DFT results

1. V2O3 [C2/m]: AM05 (remark: doubtful: it includes the strain energy of another functional's geometry) formation energy per atom -2.4 eV atom⁻¹; vs expt.: V2O3 (R-3c): formation enthalpy -1228 kJ/mol
2. ZnSnSeTe [P3m1, trigonal]: SCAN (remark: doubtful: it includes the strain energy of another functional's geometry) formation energy per atom -0.3 eV atom⁻¹
3. (Cu0.875Au0.125)2O [Pn-3m, cubic], random-alloy phase: r2SCAN meta-GGA formation energy per atom -0.4 eV atom⁻¹
4. Ca2NiIr3Sb4 [P-4m2, tetragonal]: r2SCAN meta-GGA formation energy per atom -0.5 eV atom⁻¹
5. RuTe2 [Pa-3, cubic]: r2SCAN meta-GGA formation energy per atom -0.4 eV atom⁻¹; vs expt.: formation enthalpy -121.1 kJ/mol (powder, 298.15 K, Knudsen effusion mass spectrometry at 860-1030 K)
6. Ca5SnSe6 [C2/m, monoclinic]: r2SCAN+rVV10 formation energy per atom -2.0 eV atom⁻¹
7. W2HfSi2C5 [P3m1, trigonal]: r2SCAN meta-GGA formation energy per atom 0.2 eV atom⁻¹
8. La2Cu2Sn [Cmmm, orthorhombic]: r2SCAN meta-GGA formation energy per atom -0.5 eV atom⁻¹
9. Zr4CNS2 [P-3m1, trigonal]: r2SCAN meta-GGA formation energy per atom -1.7 eV atom⁻¹
10. Na2ZnGe2Se6 [I4/mcm]: BLYP formation energy per atom -0.6 eV atom⁻¹
11. ordered AuGaTe0.5Se1.5 [C2, monoclinic]: PET-OMat-S (machine-learned potential) formation energy per atom -0.3 eV atom⁻¹
12. Ta9Ir [C2/m, monoclinic]: DFT (PBEsol) formation energy per atom -0.2 eV atom⁻¹
13. C11H11N5O5 [P-1, triclinic]: r2SCAN+rVV10 formation energy per atom -0.3 eV atom⁻¹
14. C7H5BrSe2 [P2_1, monoclinic]: r2SCAN+D3(BJ) formation energy per atom 0.1 eV atom⁻¹
15. La6Ag2Au [P-3m1, trigonal]: r2SCAN meta-GGA formation energy per atom -0.3 eV atom⁻¹
16. FeIn(BO3)2 [R-3, rhombohedral]: r2SCAN+U formation energy per atom -2.3 eV atom⁻¹